DFT results

Compound, Space group, Case, Theory, Remark, Result, lab value
CuC2N3, Cmcm, (110) surface, r²SCAN+rVV10, -, surface ionisation energy 5.73 eV, -
Mg2CdO3, P-3m1, Li dopant on a Mg site (Li_{Mg}), r²SCAN with HSE06 band edges, further charges may be stable, charge-state transition level (0/-) referenced to the VBM 1.02 eV; charge-state transition level (0/-) under the CBM 2.63 eV, -
MnFeSi2, P21, -, OFR2, -, total magnetic moment per atom 0.25 μ_B/atom, -
Nb3TiSi2Sn2, P-3m1, "P-3m1 ordering, 20% unlike pairs", optB88-vdW, -, DOS within ~0.4 eV of EF 0.547 states/eV per atom, -
TiSe2 (titanium diselenide), P6_3mc, "+1.6% biaxial strain parallel to (0001), zero out-of-plane strain", r²SCAN+D3(BJ), -, avg. NN distance rNN 2.559 angstrom; d_min(Se–first shell) 2.557 angstrom; maximum first-shell bond length around selenium 2.562 angstrom, -
Fm-3m Cu(111) on P63/m Si3N4(0001), -, -, r²SCAN+rVV10 with HSE06 band edges, this method failed a lab check: a barrier's change between two metals on one substrate, Schottky barrier Φn 4.22 eV; Schottky barrier Φp 1.57 eV, -
SrP2O6 (strontium metaphosphate), P2_1/c, -, r²SCAN, -, modulus of rigidity 26.5 GPa; Young modulus 68.0 GPa; Poisson's coefficient ν 0.28; mass density 3.19 g/cc; modulus of hydrostatic compression 51.6 GPa; A^U 0.61, SrP2O6 (amorphous): density 3.2 g/cm³
MnGa2Br6, C2/c, -, r²SCAN+U+rVV10, -, hull distance 39 meV atom⁻¹; mass density 4.16 g/cc, -
RuZn5, Cmmm, -, r²SCAN, -, Vzz at the Ru nucleus -5.48 ×10²¹ V/m²; (Vxx − Vyy)/Vzz at the Ru site 0.25; unsigned quadrupole coupling constant (QCC) of Ru 61.0 MHz; highest NQR transition frequency for Ru 18.1 MHz, -
MgCdZn4Se2Te4, C222, strained +3.6% in shear between [100] and [010], LDA, -, total energy per atom referenced to zero strain 2.934 meV atom⁻¹; shear stress 0.980 GPa, -
sulvanite-type copper tantalum telluride(100) surface, -, -, the study of adsorption in HSE06+D4 (starting from r²SCAN+rVV10's structures), -, HSE06-D4 Ead of O 1.32 eV; HSE06-D4 Ead of S 0.39 eV; oxygen adsorption energy minus sulfur adsorption energy using HSE06 with the D4 dispersion correction 0.927 eV, -
FeRu3O6, Cmmm, -, r²SCAN+U, -, mean Bader atomic volume of iron 10.6 Å³; mean Bader atomic volume of ruthenium 12.2 Å³; mean Bader atomic volume of oxygen 10.6 Å³, -
La2Ga2Pb3, C2/m, -, r²SCAN, -, "direction-averaged CLTE at room temperature (full QHA with r2SCAN) 17.6 ×10⁻⁶ K⁻¹; absolute ratio of negative- to positive-Grüneisen mode contributions to thermal expansion at room temperature, calculated with r²SCAN 0.00 %", -
K2Cd3Te4, Pnma, -, r²SCAN+rVV10, -, bulk modulus K 22 GPa, -
CsCu2PtCl8, R-3, -, r²SCAN+rVV10, -, ΔHf -0.99 eV atom⁻¹, -
K2HoBiS4, P2/m, -, r²SCAN+rVV10 shifted to the HSE06 gap, -, long-wavelength limit of the optical refractive index n∞ 2.44; electronic dielectric constant 5.95; RI at 589 nm 2.61; birefringence Δn at long wavelengths 0.196; 589 nm birefringence 0.258; constringence 11, -
Sc3RhC4, Immm, -, r²SCAN, -, ⟨q_Bader⟩(Sc) 1.69 e; ⟨q_Bader⟩(Rh) -0.23 e; ⟨q_Bader⟩(C) -1.21 e, -
Sr4Bi2O, P21/m, -, r²SCAN+rVV10, -, ⟨q_Bader⟩(Sr) 1.39 e; ⟨q_Bader⟩(Bi) -2.03 e; ⟨q_Bader⟩(O) -1.50 e, -
Na2NiAlF7 weberite, -, -, HSE06, -, electronic dielectric constant 1.95; refractive index (RI) 1.40; refractive index anisotropy (Δn) 0.011; below-gap reflectance 0.027; electronic polarizability 7.40 Å³ per formula unit, -
Sr2Mn4PbGe3, Amm2, -, LDA, -, total magnetic moment per atom 0.78 μ_B/atom, -
Ba2TaO5, Pnma, -, r²SCAN, -, hull distance 86 meV atom⁻¹; energy of cohesion 6.25 eV atom⁻¹; mass density 6.94 g/cc; formation energy per atom including spin-orbit coupling -2.974 eV atom⁻¹, -
Ta2Se3, P2_1/m, -, r²SCAN, -, 46 component of the elastic stiffness tensor in Voigt notation 17.7 GPa, -
BaPd5Al2, Immm, -, r²SCAN, -, ⟨q_Bader⟩(Ba) 1.26 e; ⟨q_Bader⟩(Pd) -0.97 e; ⟨q_Bader⟩(Al) 1.80 e, -
NaSc2PaO6, R3, -, r²SCAN+SOC, -, r²SCAN bandgap including SOC 3.49 eV, -
montroydite (mercuric oxide), Pnma, -, r²SCAN+rVV10 and r²SCAN, -, conduction-band Fröhlich electron–phonon coupling constant 1.90; Eb (electron polaron) 72 meV; polaronic electron mass 1.5 m0; hole Fröhlich coupling constant 1.88; hole-polaron binding energy Eb 73 meV; m_pol (holes) 2.4 m0, -
La3MgAlTe7, P63, -, r²SCAN+rVV10, -, hull distance 0.0 meV atom⁻¹; energy of cohesion 4.46 eV atom⁻¹; mass density 5.91 g/cc; formation energy per atom including spin-orbit coupling -1.466 eV atom⁻¹, -
La2MnNbN5, Cmc21, -, r²SCAN, -, total magnetic moment per atom 0.00 μ_B/atom, -
TaTiN2, P31m, -, LDA, -, DOS within ~0.4 eV of EF 0.421 states/eV per atom, -
NdCuO2, R-3m, -, HSE06, 4f levels left out, theoretical Eg (direct) 3.84 eV, optical gap 3.14 eV (powder)
triclinic RhBi2, -, negative charge carriers (e⁻), r²SCAN+SOC, "The undoped crystal's own electrons and holes change the coefficient by 10 μV/K or more up to 10²⁰ per cm³ at 300 K, up to 10²¹ at 600 K and up to 10²¹ at 900 K, and the second set's often at heavier doping and lower temperature too. Those values, of which some even have their sign reversed, hang on the overlap, and on giving electrons and holes the same relaxation time. HSE06 gives these bands no gap", "S (900 K, doping 1e+18 cm⁻³) 4 uV/K; S (900 K, doping 1e+19 cm⁻³) 4 uV/K; S (900 K, doping 1e+20 cm⁻³) 0 uV/K; S (900 K, doping 1e+21 cm⁻³) -25 uV/K", -
Sn2B2O7(021) surface, C2/m, -, r²SCAN, -, surface energy γ 0.91 J/m^2, -
CaPd2Si2, I4/mmm, "Ca vacancy hopping, path: the easiest", r²SCAN on a learned potential's paths, -, barrier height for migration 3.38 eV, -